First-principles data

In experiments on unstrained LuVO4 (I41/amd), the highest zone-centre phonon is 899 cm⁻¹ (Raman). With r2SCAN, we obtain for zircon-type lutetium vanadate (-1% uniaxial strain along [110]) (remark: without LO-TO splitting) a highest Γ-point phonon frequency of 924 cm^-1. With PBEsol, we obtain for PbSn3Te3Se in Amm2 a minimum optical phonon frequency ω_min at the Γ point (imaginary modes negative) of -37.72 cm^-1.